First-principles data

Calculations on MoAlB4 in Immm with r2SCAN (remark: metallic, and in good metals electrons carry most of the heat) yield a Wiedemann–Franz electronic thermal conductivity at room temperature of 28 W/m·K, a Pugh's ratio B/G of 1.50, a longitudinal elastic wave velocity (vl) of 9.45 km s⁻¹, a S-wave velocity VS of 5.61 km s⁻¹, a vm of 6.22 km s⁻¹, a Debye temperature of 905 K and a κL,min of 2.8 W/m·K.
Calculations on Au₂RhIn in I4̄m2 with r2SCAN yield a mean imaginary part of the interband dielectric function from 800 to 2500 nm of 22.
With r2SCAN, we obtain for RhPdPt₂ in P4/mmm a formation energy of -0.04 eV/atom.
Calculations on Nb₃WMo₄ in P4/mmm with r2SCAN yield a lowest optical-branch frequency at the BZ center (negative for an imaginary mode) of 62.83 cm^-1.
With r2SCAN, we obtain for ScAl₇N₈ in Cm an αV/3 at room temperature of 3.2 ppm/K, a mean coefficient of linear thermal expansion from 300 to 1000 K of 5.0 ppm/K, an αL (full QHA, 300 K) of 3.2 ppm/K, a mean Gruneisen coefficient γ(300 K) of 0.78, a (∂P/∂T)_V at room temperature of 1.8 MPa/K and a zero-point volume expansion of 0.79 % of volume.
With r2SCAN+rVV10 shifted to the HSE06 gap, we obtain for bismuth triselenide in C2/m an index of refraction at 589 nm for light polarized 33° from the c-axis of 4.17, a 589 nm refractive index along an indicatrix axis inclined at 37° to a of 5.04 and a real part of the refractive index for E ∥ b at 589 nm of 5.42.
With r2SCAN, we obtain for Mg₂CdO₂(SO₄) in P1̄ an energy offset between the first and second valence bands of 0.05 eV.
With r2SCAN, we obtain for UMo₂O₈ in Pban a bulk modulus of 142 GPa.
Experiment gives NiFe2O4 (trevorite, Fd-3m) a formation enthalpy of -1070.5 kJ/mol (298 K). Calculations on inverse spinel NFO in P4₁22 with r2SCAN+U yield a formation energy of -1.60 eV/atom.
With r2SCAN+rVV10 shifted to the HSE06 gap, we obtain for C₅H₁₂ClN in P2₁/c a 589 nm refractive index along an indicatrix axis inclined at 8° to a of 1.62, a n(589 nm) nearly ⊥ ab of 1.65 and a real part of the refractive index for E ∥ b at 589 nm of 1.74.
Calculations on Zr2Ni7 in C2/m with r2SCAN yield a temperature coefficient of resistivity at room temperature of 0.37 % per K, an electrical resistivity at 77 K of 3.3 μΩ·cm, an electrical resistivity ρ at room temperature of a 8 nm wire oriented along the most favourable of the three axes of 31 μΩ·cm, a current-weighted carrier mean free path ℓ (300 K) of 6.1 nm, a Drude scattering time τ at room temperature of 19 fs and a Wiedemann–Franz electronic thermal conductivity at room temperature of 30 W/m·K.
With SG4, we obtain for Ni₃Cu₂Al₅(100) surface in Cmmm (8.1 Å slab) an electronic DOS in a window of about ±0.2 eV centered on the Fermi energy of 0.477 states/eV per atom.
Calculations on niobium gallium carbide in R3m with r2SCAN yield a ⟨V_Bader⟩(Nb) of 13.9 Å³, a ⟨V_Bader⟩(Ga) of 19.0 Å³ and a ⟨V_Bader⟩(C) of 10.9 Å³.
With r2SCAN with HSE06 band edges, we obtain for H at an interstitial site (Hᵢ) in dolomite-type CaSn(BO₃)₂ (under the most favorable growth conditions for the defect) an E_form at the VBM (q = +1) of -1.86 eV, an E_form at the VBM (q = 0) of 2.87 eV and an E_form at the VBM (q = -1) of 6.40 eV.
Calculations on the O 1s core level of γ-Ca2SiO4 in Pnma with HSE06 yield a binding energy below the valence band edge of 526.86 eV.
Calculations on Mg₃RuPt₁₂ in P4/mmm with r2SCAN yield a density of states at the Fermi energy including spin-orbit interaction of 0.84 per eV per atom and a cohesive energy Ec including the spin-orbit interaction of 5.01 eV/atom.
With r2SCAN+U, we obtain for manganese pyroantimonate in P3₁ a formation energy of -1.82 eV/atom.
In the lab, unstrained Sb2Te3 (R-3m) shows a volume of 31.24 Å³/atom (diffraction). With r2SCAN, we obtain for antimony tritelluride in R3̄c (under uniaxial strain of -1% in the [11̄00] direction) an average volume per atom of 39.0 Å3/atom.
Calculations on NiAuBi₂ in P3̄m1 with r2SCAN yield a density of states at the Fermi level of 0.43 per eV per atom.
With PET-OMat-S (machine-learned potential), we obtain for CrAu₃ in Pm3̄m (+1% equibiaxial strain in (001)) an E_strain of 0.671 meV atom⁻¹ and an average in-plane stress (tensile positive) of 0.603 GPa.
With r2SCAN+rVV10, we obtain for Fm3̄m nickel(110) on top of F4̄3m aluminum antimonide (110) a shortest interatomic distance across the interface of 2.41 angstrom and an interfacial dipole energy of -0.17 eV.
In experiments on La (Fm-3m), the Poisson's ratio is 0.28 (fcc, polycrystal, derived from measured elastic moduli), the density is 6.18 g/cm³ (fcc) and the bulk modulus is 24.8 GPa (fcc). In experiments on La (P63/mmc), the shear modulus is 14.7 GPa (low reliability) and the Young's modulus is 37.9 GPa. Calculations on fcc lanthanum metal in Fm3̄m with r2SCAN yield a shear modulus G of 10.8 GPa, a modulus of elasticity in tension of 28.0 GPa, a lateral contraction ratio ν of 0.30, a density of 6.25 g/cc, a bulk modulus −V(∂P/∂V) of 22.8 GPa and an elastic anisotropy (universal index) of 0.76.
Calculations on CoRhIr in P3m1 with r2SCAN yield a modulus of the Co atomic spin moment with SO coupling of 2.09 Bohr magnetons, a modulus of the Rh atomic spin moment with SO coupling of 0.46 Bohr magnetons and a modulus of the Ir atomic spin moment with SO coupling of 0.23 Bohr magnetons.
With r2SCAN+U, we obtain for La₂AlVO₆ in P2₁/c a mean local plus induced spin moment per V atom of 2 Bohr magnetons.
Calculations on BaSrZrNbO₆ in F4̄3m with r2SCAN yield a density of states at the Fermi level of 0.22 per eV per atom.
With r2SCAN, we obtain for Ta₅CrMn₄ in P4/mmm a Ta 5d contribution to N(EF) in states per eV per Ta atom of 0.16, a Cr 3d contribution to N(EF) in states per eV per Cr atom of 0.69 and a Mn 3d contribution to N(EF) in states per eV per Mn atom of 0.27.
Calculations on Mg on Cu's site in CuCdGaS3 in Cm (in the growth that favours it most) with r2SCAN with HSE06 band edges yield a formation energy with the Fermi level at midgap of 0.13 eV.
Calculations on AgPdTeO₆ in P3̄1c with r2SCAN yield an average volume per atom of 12.2 Å3/atom.
With r2SCAN, we obtain for HfTaPd₆ in P6₃/mmc a bare conduction-electron plasma energy Ep of 2.93 eV, a minimum unscreened ħω_p over polarizations of 2.32 eV, an energy of the lowest plasmon mode of 9.68 eV, an absorptance averaged over the solar spectrum in the opaque limit of 44 %, a daylight transmittance of a 10 nm film of 9 % and a width of the hyperbolic frequency range of 0.00 eV.
Calculations on BaRh₁₂Si₆ in R3̄m with r2SCAN yield a magnetic moment per atom of 0.00 μB/atom.
Calculations on Sc₂Zr in R32 with r2SCAN yield a ρλ along the worst axis of 22.3 ×10⁻¹⁶ Ω m² and a transport spin polarization Pt of 11 %.
With r2SCAN, we obtain for Cs₂KPdF₆ in I4/mmm a K quadrupolar coupling magnitude of 1.65 MHz and a highest ν_NQR(K) of 0.825 MHz.